[r2SCAN+U] tetragonal perovskite potassium trifluorochromate(II): net spin moment = 0.00 μB/atom
[LAK] Fe9Pt in P-6m2, on the lattice of Ru9Pt: net spin moment = 2.66 μB/atom
[r2SCAN+rVV10] ZnBe2Te3 in I-4m2: net spin moment = 0.00 μB/atom
[r2SCAN meta-GGA] Ca4GaAl in F-43m: net spin moment = 0.16 μB/atom
[r2SCAN+U] In2PuCl6 in P2_1/c: net spin moment = 0.44 μB/atom
[r2SCAN meta-GGA] Sc4Ir3In in P4/mmm: net spin moment = 0.01 μB/atom
[SCAN] MnTiBr6 in R-3: net spin moment = 0.62 μB/atom
[r2SCAN meta-GGA] Ca8InN4 in I4/m: net spin moment = 0.07 μB/atom
[r2SCAN meta-GGA] Y2Fe2Al2C in C2/m: net spin moment = 0.00 μB/atom
[r2SCAN+U] Fe2O(PO4) in Pnma: net spin moment = 0.00 μB/atom
[r2SCAN+U+rVV10] MnInPuCl6 in P-31c: net spin moment = 0.00 μB/atom
[r2SCAN meta-GGA] WCr22C6 in Fm-3m: net spin moment = 0.00 μB/atom
[DFT (PBEsol)] CoPtNi2Al4 in P4mm: net spin moment = 0.05 μB/atom
[r2SCAN meta-GGA] Mg2Mn3VS8 in C2/m: net spin moment = 0.43 μB/atom
[r2SCAN+U] K4AgCu3F12 in I4/mmm: net spin moment = 0.00 μB/atom
[BEEF-vdW] EuNiGe3 in I4mm: net spin moment = 1.35 μB/atom; vs experimental value: saturation moment per atom = 1.4 μB (BaNiSn3-type tetragonal, single crystal, in a saturating field, 1.8 K, single-crystal magnetisation)
[r2SCAN meta-GGA] Ti5Sn in Cmcm: net spin moment = 0.00 μB/atom
[r2SCAN meta-GGA] Cs2RuF6 in I4/mmm: net spin moment = 0.00 μB/atom
[r2SCAN meta-GGA] Mn4SbSe8 in R-3m: net spin moment = 1.15 μB/atom
[r2SCAN meta-GGA] CoCuF4 in Cmmm, 1 + 1 superlattice: net spin moment = 0.67 μB/atom
[r2SCAN+U] HgCoV2O7 in C2: net spin moment = 0.00 μB/atom
[r2SCAN meta-GGA] Ba3IrTe5 in P6_3/mcm: net spin moment = 0.00 μB/atom
[DFT-LDA] KCoO2 in P4/nmm, +2% biaxial strain in the (001) plane (remark: not the ground state): net spin moment = 1.00 μB/atom
[optB86b-vdW] Ba17O16 in I4/m: net spin moment = 0.00 μB/atom